formula	space group	system	method	remark	result	measured
BaZnSi	P63/mmc	-	r2SCAN	-	average volume per atom 27 A^3/atom	volume 26.90 Å³/atom (diffraction)
Mg4TiN4	P-1	Li-on-Mg substitution (Li(Mg)), Wyckoff 2i, at 0.24 0.98 0.09 in direct coordinates	r²SCAN with HSE06 band edges	further charges may be stable	acceptor ionization energy (0/1-) 0.75 eV; (0/1-) defect level below the bottom of the conduction band 2.03 eV	-
In2AlGaS4	P1	-	BEEF-vdW	-	direction-averaged hole mass mh (harmonic mean) 0.508 m₀	-
LaAgCdSb2	P3m1	-	PBEsol	doubtful: the cell is unstable against strain in DFT	elastic tensor component C11 104.3 GPa; elastic tensor component C12 42.67 GPa; elastic tensor component C13 38.81 GPa; elastic tensor component C33 87.45 GPa; elastic tensor component C44 -10.68 GPa	-
rock-salt DySb	-	-	HSE06	-	electrical conductivity per relaxation time σ/τ of the undoped material at 300 K 120 ×10¹⁸ per Ω m s; electrical conductivity per relaxation time σ/τ of the undoped material at 600 K 120 ×10¹⁸ per Ω m s; electrical conductivity per relaxation time σ/τ of the undoped material at 900 K 120 ×10¹⁸ per Ω m s	-
Y6TeSe2S3	C2/m	-	r2SCAN	-	σ_abs/V for a small spherical nanoparticle in water at λ = 400–700 nm 40 μm²/μm³; σ_abs/V for a small spherical nanoparticle in water at λ = 700–1350 nm 6.4 μm²/μm³	-
LiBaAs	P-6m2	Mg on Li's site, in the growth that favours it most	r²SCAN+rVV10 with HSE06 band edges	-	defect formation energy with EF halfway between the VBM and CBM 0.01 eV	-
YNi3AuB	P6/mmm	-	r2SCAN	-	average Bader volume of Y 14.5 Å^3; average Bader volume of Ni 12.8 Å^3; average Bader volume of Au 20.2 Å^3; average Bader volume of B 7.8 Å^3	-
V4RhAu3	I4/mmm	-	SevenNet-0 (machine-learned potential)	-	min. optical phonon freq. at Γ (imag. as negative) -113.5 cm-1	-
BaCaBiSbO6	P222	-	r2SCAN	-	computed direct band gap 3.06 eV; computed electronic band gap Eg with SOC included 2.22 eV	-
CaCu4In	F-43m	-1.5% axial strain in the [001] direction	PET-OMat-S (machine-learned potential)	-	min. optical phonon freq. at Γ (imag. as negative) 98.63 cm-1	-
ZrMnSi	P-62m	-	r2SCAN	-	ρλ figure of merit along the worst transport axis 50.4 ×10⁻¹⁶ Ω m²; spin polarisation of the current 16 %	-
TeS2	Pbcn	-	r²SCAN+rVV10	-	c-axis hole effective mass 0.49 m₀; hole mass along the a-axis 0.78 m₀; hole effective mass along the b axis 1.3 m₀	-
Ga6S2OSe6	Imm2	cell parameters taken from Al6S2OSe6	GW (G0W0@r²SCAN)	-	computed band gap Eg 3.1 eV	-
TiFe2Ni	P4/mmm	-	r²SCAN + SOC	-	orbital magnetic moment of titanium with spins along c -0.008 Bohr magnetons; orbital magnetic moment of nickel with spins along c 0.018 Bohr magnetons; μ_orb of Ni (spins ∥ a) 0.021 Bohr magnetons	-
SrZnCr2O8	R-3	-	r²SCAN shifted to the HSE06 gap	-	refractive index at 589 nm (E ⊥ c) 2.28; n (E ∥ c, λ = 589 nm) 2.22	-